Calculated properties

HSE06 predicts that AlAsHNa (P6$_{3}$mc) has a computed band gap E$_{g}$ of 2.8 eV.

DD-RSH-CAM gives LiO2Br (P42/ncm) (-2.4% biaxial strain in the (001) plane) a computed band gap E$_{g}$ of 4.9 eV.

HSE06 gives BaTaTeO6 (P-31c) a computed band gap E$_{g}$ of 0.0 eV.

DD-RSH-CAM predicts that BaCaSe$_{4}$Sr$_{2}$ (P2/m) (-2% uniaxial strain parallel to [100]) has a computed band gap E$_{g}$ of 3.5 eV.

LDA gives Al$_{2}$CoMnRh$_{2}$Ti$_{2}$ (P-4m2) a computed band gap E$_{g}$ of 0.0 eV.

r2SCAN+U gives Cs2RbCeF6 (P21/c) a computed band gap E$_{g}$ of 2.3 eV.

B3LYP gives corundum-type Mg4Ta2O9 (P-3c1) a computed band gap E$_{g}$ of 6.3 eV.

HSE06 gives rhombohedral LaGaO3 (R-3c) a computed band gap E$_{g}$ of 5.5 eV. In experiments on LaGaO3 (orthorhombic perovskite, Pnma), the band gap is 4.4 eV.

HSE06 predicts that AgNi2IO6 (R3) has a computed band gap E$_{g}$ of 1.9 eV.

PBEsol+DMFT predicts that Al$_{3}$FeTiZr (R3m) has a computed band gap E$_{g}$ of 0.0 eV.

PBEsol predicts that O$_{2}$Sr (Immm) has a computed band gap E$_{g}$ of 2.1 eV.

r2SCAN0 gives wurtz-stannite Cu$_{2}$MgS$_{4}$Si (with r2SCAN cell and atomic positions) a computed band gap E$_{g}$ of 4.1 eV. Measurements on it find a band gap of 3.2 eV (powder, UV/Vis/NIR diffuse reflectance).

LDA gives HfPt$_{2}$S$_{8}$Sn (P2/m) (with the lattice vectors of TiSnPt$_{2}$S$_{8}$) (remark: doubtful: it relaxed to a cell whose proportions differ from the given one's by over 8%) a computed band gap E$_{g}$ of 0.0 eV.

HSE06 gives α-FeMoO4 a computed band gap E$_{g}$ of 1.9 eV.

HSE06 predicts that Fr4NaCd3F12 (Im-3m) has a computed band gap E$_{g}$ of 0.0 eV.

HSE06 gives CuKMgS$_{2}$ (P2/c) a computed band gap E$_{g}$ of 3.7 eV.